Computed values

## ZnSe, biaxially strained by -2% in the (001) plane
DFT-PBEsol results
isotropic shear modulus μ (Hill approximation): 28.43 GPa
E_Hill: 75.24 GPa
energy difference ΔE with respect to the unstrained lattice: 5.113 meV atom⁻¹
average in-plane stress (tensile positive): -1.709 GPa
polycrystalline Poisson's ratio ν (Hill average): 0.323
experiment: unstrained ZnSe (F-43m): shear modulus 29.1 GPa, Young's modulus 67.2 GPa (polycrystal, 298 K, chemical vapour deposited), Poisson's ratio 0.28 (polycrystal, CVD)

## TiNb2O7 (Cm)
DFT-r2SCAN results
calculated minimum direct band gap: 2.78 eV